Simulation summary

Cr2O7Sc2 (C2/m, No. 12) by r²SCAN+U -> theoretical Eg (direct) 1.92 eV
3R-zinc indium sulfide by HSE06 -> theoretical Eg (direct) 1.10 eV; vs lab value: band gap = 2.86 eV (single crystal, optical absorption at room temperature)
As3KMg4 (R-3m, No. 166) by HSE06 -> theoretical Eg (direct) 1.57 eV
BeB2O4 (Cc) by r2SCAN -> theoretical Eg (direct) 8.51 eV
CoF3He (P4/mbm, No. 127) by HSE06 -> theoretical Eg (direct) 4.17 eV, calculated density 3.56 g/cm3
perovskite CoInO3 (Pnma, No. 62) by PBE -> theoretical Eg (direct) 0.29 eV
CaCl2Hf3Se6 (R-3m, No. 166) by HSE06 -> theoretical Eg (direct) 2.29 eV
As2CoO6Ti (I-42d, No. 122) by HSE06 -> theoretical Eg (direct) 3.78 eV, calculated density 4.01 g/cm3